DFT results

LiMgBe4 in F-43m, #216 was studied in r2SCAN, where its r2SCAN electron-phonon resistivity at 300 K in the lowest-resistivity direction equals 6.86 μΩ-cm, its maximum-to-minimum directional resistivity ratio from the r²SCAN functional equals 1, its phonon contribution to the resistivity at 77 K (Ziman formula, r2SCAN meta-GGA) equals 0.13 μΩ-cm, its temperature coefficient of the phonon-limited resistivity at 300 K equals 0.54 % per K, its r2SCAN Drude scattering time τ at 300 K equals 19.0 fs and its Drude plasma frequency calculated with r2SCAN equals 6.13 eV.

SrTa2O6 in Pnma, #62 was studied in G₀W₀@r2SCAN, where its calculated minimum direct gap minus fundamental gap from G0W0, excluding exciton binding equals 0.00 eV.

Within r2SCAN, LaPdSi3 in I4mm is found to have a ρ_calc of 5.95 g cm⁻³, an E_hull (compound itself excluded from the hull) of 5 meV/atom, an atomization energy per atom of 5.13 eV atom⁻¹ and a DOS at E_F of 0.25 per eV per atom.

Within r2SCAN, MnTa3N4 in P2/c, #13 is found to have a ρ_calc of 12.76 g cm⁻³, an E_hull (compound itself excluded from the hull) of 155 meV/atom, an atomization energy per atom of 6.81 eV atom⁻¹ and a DOS at E_F of 0.22 per eV per atom.

ordered Si0.5Ge0.5 in P3m1, #156 (under biaxial strain of +0.75% in the (0001) plane) was studied in PBE, where its calculated energy band gap equals 0.57 eV. Experimentally, Si0.5Ge0.5 (alloy, amorphous) has an optical gap of 1.43 eV (film, hydrogenated a-Si,Ge:H, about 50 at.% Ge, magnetron sputtered, Tauc plot).

Within PET-OMat-S (machine-learned potential), LiScZr2 in Pmm2, #25 (under 6 GPa) is found to have an atomic volume of 20.2 Å³/atom.

TlF-I in P4/nmm was studied in rev-vdW-DF2, where its atomic volume equals 21.9 Å³/atom. Experiment gives TlF (P4/nmm) a volume of 21.91 Å³/atom (diffraction).

K3Ba2MgSb3 in Amm2, #38 was studied in HSE06, where its calculated E_g (direct) equals 1.33 eV and its ρ_calc equals 3.83 g cm⁻³.

Ni3Si in Pm-3m (+1.6% uniaxial strain along [111]) was studied in PET-MAD-S 1.6 (machine-learned potential), where its min. optical phonon freq. at Γ (imag. as negative) equals 198.4 cm-1.

Within PET-MAD-S 1.6 (machine-learned potential), Ta2VN3 in P-6m2, #187 is found to have an atomic volume of 10.1 Å³/atom.

Within r2SCAN, BeB7 in Ima2, #46 is found to have an atomic volume of 7.5 Å³/atom.

Within a study of an altermagnet's splitting in HSE06 (with r2SCAN's k-mesh correction), CoIBr in I2_12_12_1, #24 is found to have an average altermagnetic spin splitting (HSE06) of 0.076 eV.

A Si_C[0] center (site 2 of 2) in ordered Ge0.5Si0.5C in R3m, #160 (28-atom simulation cell) was studied in HSE06@PBE, where its calculated width of the largest electronic gap close to E_F equals 1.105 eV and its calculated E_gap (HOMO-LUMO) equals 1.105 eV.

Within r2SCAN, TcO3 in P4/nmm, #129 is found to have a magnetization M of 0.00 μ_B/atom.

Within WC, a hexagonal WN(11-20) slab in P-6m2, #187 (10.0 Å slab) is found to have a mean density of states in a window of roughly ±0.2 eV centred on E_F of 0.478 states/eV per atom.

Within GW (G₀W₀@PBE), zinc-blende InP (under 2 GPa) is found to have a calculated minimum direct energy gap of 1.460 eV. Measurements on InP (sphalerite, F-43m) at ambient pressure find a band gap of 1.35 eV (at Γ).

Within vdW-DF3-opt2, GaSCl in Pmn2_1, #31 is found to have an E_f of -0.98 eV atom⁻¹.

Within r2SCAN, K2FeF4 in I4/mmm, #139 is found to have a magnetization M of 0.00 μ_B/atom.

Within r2SCAN+rVV10, MnCu2BeAs in P4/nmm, #129 is found to have a magnetization M of 0.00 μ_B/atom.

Within r2SCAN+rVV10, CsBrCl in I4/mmm, #139 is found to have an atomic volume of 39.7 Å³/atom.

SbAsTe3 in P3m1, #156 was studied in HSE06, where its calculated energy band gap equals 0.54 eV.

CoMn2SnO6 in R3, #146 was studied in PBE, where its unit-cell parameter a equals 5.184 angstrom, its c-axis lattice parameter equals 13.92 angstrom, its ρ_calc equals 5.899 g cm⁻³ and its nearest-neighbor distance averaged over all atoms equals 2.006 angstrom.

Within LDA, AgScO2 in P63/mmc is found to have a CBM effective mass of 0.59 mₑ.

Sc2Cr3O12 in Pbcn, #60 was studied in r2SCAN, where its atomic volume equals 13.5 Å³/atom.